crystal, space group, expt., theory, logarithmic derivative of the magnetic moment with respect to volume, bulk modulus −V(∂P/∂V) [GPa]
europium disilicide, I41/amd, -, r2SCAN, 0.04, 62.4
EuRhGe3, I4mm, "bulk modulus 73 GPa (powder, synchrotron XRD in helium)", r2SCAN, 0.05, 95.8
Ag1 Mg2 Sc3, P4/mmm, -, r2SCAN, 2.56, 59.4
Ce1 In5 Ir1, P4/mmm, "bulk modulus 87.6 GPa (tetragonal HoCoGa5 type, powder, 295 K, high-pressure x-ray diffraction)", r2SCAN, 0.70, 78.1
Co3 Ge2 In1, P6/mmm, -, r2SCAN, 3.49, 133
Bi2 Ru1 Sc6, P-62m, -, r2SCAN, 1.03, 74.0
Ni3TiSe2S2, Cmm2, -, r2SCAN, 1.36, 37.5
Cu1 Hf4 Ni1, P4/mmm, -, r2SCAN, 10.9, 131